orthorhombic Ag2O3(010)/tetragonal CaMoO4(001) interface by r2SCAN+rVV10 => work of separation W_sep 1.07 J/m2, minimum distance across the interface d_min 2.08 Å, interface dipole potential step ΔV 0.53 eV
AuGeIn2Sr (I4mm), +0.5% [110] uniaxial strain by HSE06 => theoretical band-gap energy 0.00 eV
AlGaS3 (Cc) by r2SCANh => total magnetic moment per atom 0.00 μ_B/atom
CuO12P3Th2 (C2/c) by r2SCAN => atomic volume 13.9 Å³ per atom; vs lab value: volume 13.72 Å³/atom (diffraction)
Cl6CsTlV (C2) by r2SCAN+U+rVV10 => average Bader charge of Cs 0.89 e, average Bader charge of Tl 0.78 e, average Bader charge of V 1.94 e, average Bader charge of Cl -0.60 e
melt-quenched amorphous ZnSnHfOx (Zn:Sn:Hf = 43:40:17) by r2SCAN+rVV10 (remark: a learned potential made the glass; this method failed its lab check; its conductivities tend to be low) => diffuson thermal conductivity (Allen-Feldman) at 300 K 0.810 W m⁻¹ K⁻¹, thermal diffusivity α at 300 K 0.309 mm²/s
Be2Ga2O5 (Ima2) by r2SCAN, of the electrons alone, at long wavelengths => optical anisotropy Δn 0.033, refraction index 1.920
CuMoO3F2 (P21/m) by r2SCAN => total magnetic moment per atom 0.00 μ_B/atom
marcasite-type RuTe2 (Pnnm), O on Te's site, in the growth that favours it most by r2SCAN with HSE06 band edges (remark: further charges may be stable) => defect formation energy at the valence band maximum (q = +2) 3.56 eV, defect formation energy at the valence band maximum (q = 0) 2.82 eV, defect formation energy at the valence band maximum (q = -1) 3.81 eV, defect formation energy at the valence band maximum (q = -2) 4.76 eV, defect formation energy at the valence band maximum (q = -3) 6.19 eV
C12H8B2Br2O2 (P2_1/c) by r2SCAN+rVV10 => ratio of bulk modulus to shear modulus 2.44, longitudinal speed of sound 3.22 km/s, transverse speed of sound 1.66 km/s, average sound speed v_avg 1.85 km/s, θ_D 249 K, theoretical minimum κ_L 0.74 W m⁻¹ K⁻¹
cubic perovskite O3SiSr, O vacancy by r2SCAN with HSE06 band edges (remark: further charges may be stable) => (2+/+) charge transition level above the VBM 3.33 eV, (2+/+) charge transition level below the CBM 1.39 eV, (+/0) charge transition level above the VBM 3.58 eV, (+/0) charge transition level below the CBM 1.14 eV
LaCuGaAl2 (Imm2) by r2SCAN => B_0 86 GPa
ScIrSeS2 (Pnma) by r2SCAN => atomic volume 17.7 Å³ per atom
Cu3Ni3Sc2 (R32) by MACE-MPA-0 (machine-learned potential) => lowest optical phonon frequency at Γ (imaginary shown as negative) 78.32 1/cm
As3Ba5O12S (P2_1/m) by r2SCAN => shortest As–O bond length 1.69 Å, shortest Ba–O bond length 2.60 Å, shortest O–S bond length 3.23 Å
Al2Co5Ti3 (P4/mmm) by SevenNet-0 (machine-learned potential) => formation energy per atom -0.56 eV/atom
Rh5Co8Ni3 (P3m1) by r2SCAN => near-Fermi-level density of states (DOS, window half-width ≈ 0.4 eV) 0.932 states/eV per atom, spin polarization near E_F -42.38 %, maximum local spin moment 2.017 Bohr magnetons
AgCuAl2S4 (I-42m) by r2SCAN => mean longitudinal optical phonon energy 51 meV
CaCdF6Rb2 (Fm-3m) by SevenNet-l3i5+D3(BJ) (machine-learned potential) (remark: without LO-TO splitting) => highest-frequency Γ mode without LO–TO splitting 485 1/cm
Ba3SrTe2O9 (P-3m1) by r2SCAN => shortest Te–O bond length 1.94 Å, shortest Sr–O bond length 2.38 Å, shortest Ba–O bond length 2.97 Å
Pt2Rh (P-3m1) by r2SCAN+rVV10 => B_0 251 GPa
CSeY2 (R-3m) by r2SCAN (remark: without LO-TO splitting) => highest-frequency Γ mode without LO–TO splitting 449 1/cm
Nb6GaC4 (Cmcm) by r2SCAN => Drude plasma frequency 3.02 eV, r.m.s. Fermi speed 3.63 ×10⁵ m/s, ρ·λ 21.3 ×10⁻¹⁶ Ω m², ħω_p,min 2.63 eV, highest plasma frequency ω_p in any direction 3.22 eV, ρλ along the most favorable axis 18.7 ×10⁻¹⁶ Ω m²
Co2HfLi3Ti2 (Ama2) by MACE-MPA-0 (machine-learned potential) => formation energy per atom -0.01 eV/atom
HgPd5 (Cmmm) by PBEsol => elastic-constant Debye temperature T_D 265.2 K
F6SnSr (Fm-3m), electron carriers by r2SCAN with spin–orbit coupling => S at carrier concentration 1e+18 cm⁻³ and T = 600 K -541 μV/K, S at carrier concentration 1e+19 cm⁻³ and T = 600 K -344 μV/K, S at carrier concentration 1e+20 cm⁻³ and T = 600 K -161 μV/K, S at carrier concentration 1e+21 cm⁻³ and T = 600 K -45 μV/K
AuNi4Se8 (F-43m) by r2SCAN => Drude plasma frequency 2.54 eV, r.m.s. Fermi speed 2.82 ×10⁵ m/s, ρ·λ 22.7 ×10⁻¹⁶ Ω m²
hexagonal Ti(0001)/orthorhombic BeSiN2(010) interface, coincidence cell 4 by r2SCAN+rVV10 (remark: this method failed a lab check: work of separation) => work of separation W_sep 3.42 J/m2
anatase TiO2 (I41/amd), Mg on Ti's site next to Y on Ti's site by HSE06 (remark: the host may rearrange around Mg_Ti–Y_Ti(0)) => pairing energy ((Mg_Ti-Y_Ti) (q = 0) formed from Mg_Ti (q = 0) + Y_Ti (q = 0), positive = bound) 0.92 eV
ordered ZnSe0.875S0.125 (F-43m), Se vacancy, 4a site (0, 0, 0), most favorable growth conditions for the defect by r2SCAN with HSE06 band edges (remark: further charges may be stable) => midgap formation energy 1.85 eV
C12H10O2 (P2_1/c) by r2SCAN+rVV10 shifted to the HSE06 gap => n(589 nm) at 18° from c 1.67, refractive index n_b at 589 nm 1.88, n (λ = 589 nm, E at 34° to a) 2.27
BaO2Sc2 (I4/mmm), (001) facet by r2SCAN+rVV10 => vacuum work function 2.23 eV